Crystal; Symmetry; System; experimental value; Method; Result
CsTi2O3F3; F-43m, No. 216; temperature: 300; -; self-consistent phonons (a learned potential corrected by r2SCAN, on DFT's structure as the potential relaxed it when warm); "minimum static SCPH frequency in the supercell at 300 K with a machine-learned potential corrected to r2SCAN 38 1/cm; static-limit frequency of the lowest-lying mode that doubles the unit cell, from SCPH at 300 K with a machine-learned potential corrected to the r2SCAN level 38 1/cm; static SCPH frequency of the lowest zone-center optical mode at 300 K using an r2SCAN-corrected MLIP 52 1/cm; lowest optical phonon frequency at q = 0 in the static limit, if the mode is polar, at 300 K from SCPH with a machine-learned potential corrected to r2SCAN 52 1/cm; σ^A (300 K, SCPH, r²SCAN-corrected ML potential) 0.23; volume at 300 K from SCPH with an r2SCAN-corrected machine-learned potential 15.34 Å³/atom"
Ca3SbN; P63/mmc, No. 194; temperature: 300; Ca3SbN (Pm-3m): volume = 22.87 Å³/atom (diffraction); self-consistent phonons (a learned potential corrected by r2SCAN, on DFT's structure as the potential relaxed it when warm); "minimum static SCPH frequency in the supercell at 300 K with a machine-learned potential corrected to r2SCAN 38 1/cm; static-limit frequency of the lowest-lying mode that doubles the unit cell, from SCPH at 300 K with a machine-learned potential corrected to the r2SCAN level 38 1/cm; static SCPH frequency of the lowest zone-center optical mode at 300 K using an r2SCAN-corrected MLIP 46 1/cm; σ^A (300 K, SCPH, r²SCAN-corrected ML potential) 0.21; volume at 300 K from SCPH with an r2SCAN-corrected machine-learned potential 23.71 Å³/atom; F_vib(300 K, SCPH, r2SCAN-corrected MLIP) -8.0 meV per atom"
NaCuTe; P4/nmm, No. 129; temperature: 300; volume = 22.73 Å³/atom (diffraction); self-consistent phonons (a learned potential corrected by r2SCAN, on DFT's structure as the potential relaxed it when warm); "minimum static SCPH frequency in the supercell at 300 K with a machine-learned potential corrected to r2SCAN 17 1/cm; static-limit frequency of the lowest-lying mode that doubles the unit cell, from SCPH at 300 K with a machine-learned potential corrected to the r2SCAN level 17 1/cm; static SCPH frequency of the lowest zone-center optical mode at 300 K using an r2SCAN-corrected MLIP 30 1/cm; SCPH anharmonicity parameter σ at T = 300 K with quantum nuclear motion, using an interatomic potential corrected to the r2SCAN level 0.47; volume at 300 K from SCPH with an r2SCAN-corrected machine-learned potential 23.15 Å³/atom; F_vib(300 K, SCPH, r2SCAN-corrected MLIP) -57.5 meV per atom"
CsAl2OF5; I-4m2, No. 119; temperature: 300; -; self-consistent phonons (a learned potential corrected by r2SCAN, on DFT's structure as the potential relaxed it when warm); "minimum static SCPH frequency in the supercell at 300 K with a machine-learned potential corrected to r2SCAN 48 1/cm; static-limit frequency of the lowest-lying mode that doubles the unit cell, from SCPH at 300 K with a machine-learned potential corrected to the r2SCAN level 48 1/cm; static SCPH frequency of the lowest zone-center optical mode at 300 K using an r2SCAN-corrected MLIP 67 1/cm; lowest optical phonon frequency at q = 0 in the static limit, if the mode is polar, at 300 K from SCPH with a machine-learned potential corrected to r2SCAN 67 1/cm; σ^A (300 K, SCPH, r²SCAN-corrected ML potential) 0.23; volume at 300 K from SCPH with an r2SCAN-corrected machine-learned potential 13.28 Å³/atom"
AgAuO2; P21/c, No. 14; temperature: 300; -; self-consistent phonons (a learned potential corrected by r2SCAN, on DFT's structure as the potential relaxed it when warm); "minimum static SCPH frequency in the supercell at 300 K with a machine-learned potential corrected to r2SCAN 26 1/cm; static-limit frequency of the lowest-lying mode that doubles the unit cell, from SCPH at 300 K with a machine-learned potential corrected to the r2SCAN level 27 1/cm; static SCPH frequency of the lowest zone-center optical mode at 300 K using an r2SCAN-corrected MLIP 41 1/cm; lowest optical phonon frequency at q = 0 in the static limit, if the mode is polar, at 300 K from SCPH with a machine-learned potential corrected to r2SCAN 41 1/cm; σ^A (300 K, SCPH, r²SCAN-corrected ML potential) 0.21; volume at 300 K from SCPH with an r2SCAN-corrected machine-learned potential 14.59 Å³/atom"